First-principles data

crystal, symmetry, theory, electronic density of states near the Fermi level (within about 0.2 eV) [states/eV per atom], DOS spin polarization near E_F [%], largest on-site spin moment [μ_B], observed
rhombohedral Fe3Sn2, No. 166, r2SCAN, 0.488, -19.61, 2.465, "ordered moment 2.1 μB (single crystal, for Fe, 5 K, saturation magnetization per Fe)"